## Ta3Au (Cr3Si type, Pm-3n, Z = 2)
Experimental results
volume of the conventional unit cell: 142 Å³

## C10H5BrO3 (P-1, Z = 2, 100 K, diffraction)
Experimental results
volume of the conventional unit cell: 423 Å³

## Na2Sn(OH)6 (R-3, hexagonal axes, 45 atoms per cell, single crystal, single-crystal X-ray diffraction)
Experimental results
volume of the conventional unit cell: 435 Å³

## CaH6C6O8 (P-421c, Z = 4, 100 K, diffraction)
Experimental results
volume of the conventional unit cell: 832 Å³

## Cu2Sb (tetragonal, P4/nmm, Z = 2)
Experimental results
volume of the conventional unit cell: 97 Å³

## Ho5Rh3 (P63/mcm, 16 atoms per cell, diffraction)
Experimental results
volume of the conventional unit cell: 360 Å³

## Na2P3HO9 (P-1, Z = 2, diffraction)
Experimental results
volume of the conventional unit cell: 376 Å³

## CuH4C6NO2 (Fdd2, 224 atoms per cell, 296 K, diffraction)
Experimental results
volume of the conventional unit cell: 2480 Å³

## RbZn13 (Fm-3c, 112 atoms per cell)
Experimental results
volume of the conventional unit cell: 1930 Å³

## Fe2CoGe (F-43m, Z = 4, polycrystal, 295 K, X-ray diffraction)
Experimental results
volume of the conventional unit cell: 191 Å³

## Ca4P2O9 (P21, 60 atoms per cell, diffraction)
Experimental results
volume of the conventional unit cell: 797 Å³

## YRu2Si2 (ThCr2Si2-type body-centered tetragonal, I4/mmm, Z = 2, quoted experimental structure)
Experimental results
volume of the conventional unit cell: 165 Å³